First-principles data

antifluorite Li2Se (space group Fm-3m) / DFT (PBE) / total (electronic + ionic) dielectric constant 8.2
V2H (space group P42/nnm) / r2SCAN meta-GGA / theoretical density 5.86 g/cc / energy above the convex hull of competing phases 34 meV per atom / E_coh per atom 4.05 eV per atom / electronic DOS g(EF) 0.76 per eV per atom
rutile magnesium difluoride (space group P42/mnm) / DFT (PBEsol) (remark: without LO-TO splitting) / top zone-centre optical mode 505 cm-1; vs lab value: highest zone-centre phonon = 511.2 cm⁻¹ (rutile, single crystal, 300 K, Raman spectroscopy)
Ba4N2Se (space group Cmcm) / r2SCAN meta-GGA / theoretical density 5.43 g/cc / E_coh per atom 3.94 eV per atom
Ca3Tb7Ga2Si4 (space group C2) / r2SCAN meta-GGA / cell volume per atom 25.9 A^3/atom
In2SbP (space group P-4m2) / PET-OMAD-S (machine-learned potential) / transverse wave speed cT in a polycrystalline solid 2.082 km s⁻¹ / elastic Debye temperature θD 223.7 K
Cs2KHgH4F (space group I4/mcm) / r2SCAN meta-GGA / theoretical density 4.37 g/cc / energy above the convex hull of competing phases 54 meV per atom / E_coh per atom 2.19 eV per atom
IrSn2 (space group Fm-3m) / DFT (PBE) / theoretical density 10.71 g/cc / energy above the convex hull of competing phases -28 meV per atom / E_coh per atom 4.83 eV per atom / electronic DOS g(EF) 0.48 per eV per atom